DFT results

Task: estimate the HISS result for the (010) surface of CdSn5Se6 (space group C2/m) (12.5 Å film).
Answer: computed lowest direct bandgap 1.499 eV

Task: estimate the r2SCAN on a learned potential's paths result for Ba_i migration in Ba2 Cu1 O3 (space group Immm, No. 71) (ion charge: 2, path: the easiest).
Answer: activation barrier for hopping 1.39 eV

Task: estimate the r2SCAN+rVV10 result for Br2 Hg3 Se2 (space group C2/m, No. 12).
Answer: atomic volume 28.9 Å³ per atom
Experiment gives Br2 Hg3 Se2 (C2/m) a volume of 28.79 Å³/atom (diffraction).

Q: What does r2SCAN+rVV10 with HSE06 band edges give for a Rb vacancy defect (VRb) in hexagonal rubidium antimonide (space group P6_3/mmc, No. 194) (4f position, fractional coordinates 1/3, 2/3, 0.58, growth conditions that best promote this defect) (remark: further charges may be stable)?
A: The formation energy (charge 0, Fermi level at VBM) is 0.65 eV and the formation energy (charge -1, Fermi level at VBM) is 1.08 eV.

Q: What does r2SCAN+rVV10 give for Am2 Cl8 Cs1 (space group C2/m, No. 12)?
A: The mean Bader atomic volume of cesium is 34.2 Å³, the mean Bader atomic volume of americium is 18.3 Å³ and the mean Bader atomic volume of chlorine is 27.6 Å³.

Q: What does PBEsol give for Ag2 Al1 Sb1 Se4 (space group I-4, No. 82) (remark: without LO-TO splitting)?
A: The highest phonon wavenumber at q = 0 (without LO–TO splitting) is 326 cm^-1.

Task: estimate the r2SCAN+U+rVV10 shifted to the HSE06 gap result for Br8 Co2 Cs1 Tl1 (space group P-1, No. 2).
Answer: refractive index in the long-wavelength limit 2.14, ε_inf 4.60, refractive index at 589 nm 2.20, optical birefringence (λ → ∞) 0.056, birefringence at a wavelength of 589 nm 0.350 and direct absorption onset at α = 1 μm⁻¹ 1.71 eV

Task: estimate the v2-sregTM result for an In dopant on a Rh site (InRh) (site 1 of 2) in Nb1 Rh1 (space group Pmma, No. 51) (substituted fraction x = 1/12).
Answer: D(E) averaged from about 0.4 eV below to about 0.4 eV above EF 0.856 states/eV per atom

Q: What does r2SCAN + spin-orbit coupling give for electrons in Cu1 Ge1 La3 S7 (space group P6_3, No. 173)?
A: The largest ratio of power factor to scattering time at 300 K is 11 ×10¹⁰ W/(m K² s), the largest ratio of power factor to scattering time at 600 K is 23 ×10¹⁰ W/(m K² s) and the largest ratio of power factor to scattering time at 900 K is 26 ×10¹⁰ W/(m K² s).

Q: What does r2SCAN+U give for Mn3 Nb6 O11 (space group P-3m1, No. 164) (remark: without LO-TO splitting)?
A: The highest phonon wavenumber at q = 0 (without LO–TO splitting) is 683 cm^-1.

Task: estimate the r²SCAN result for Ca5 Pd6 Sn6 (space group Im-3m, No. 229).
Answer: Drude plasma energy ħΩ_p 4.00 eV, RMS Fermi velocity 6.85 ×10⁵ m/s and figure of merit ρ0λ 22.3 ×10⁻¹⁶ Ω m²

Task: estimate the r2SCAN+rVV10 result for CHCuN7 (space group P2_12_12_1, No. 19).
Answer: atomic volume 11.8 Å³ per atom
As measured, CHCuN7 (P212121) has a volume of 12.24 Å³/atom (293 K, diffraction).

Q: What does PBEsol give for Ge3 Ti2 Zn1 (space group Amm2, No. 38) (+2% (100) biaxial strain) (remark: without LO-TO splitting)?
A: The highest phonon wavenumber at q = 0 (without LO–TO splitting) is 304 cm^-1.

Task: estimate the r²SCAN result for As4 Co6 Ni1 (space group P-6m2, No. 187).
Answer: T_Curie 204 K, mean-field estimate of the ordering temperature 301 K, paramagnetic Curie temperature θp 301 K and magnon bandwidth 321 meV

Task: estimate the r2SCAN+rVV10 result for Ag2 As1 In1 Te4 (space group I-4, No. 82).
Answer: atomic volume 33.4 Å³ per atom

Task: estimate the r2SCAN+rVV10 result for ThBiSb (space group P4/nmm).
Answer: compression modulus 75 GPa